Simulation summary

formula; space group; theory; volume per atom [Å^3/atom]; experiment
yttrium iron garnet (Y₃Fe₅O₁₂); -; r²SCAN; 11.8; volume = 11.79 Å³/atom (diffraction)
ordered Ba₀.₅Sr₀.₅PbO₃; #44; r²SCAN; 15.3; -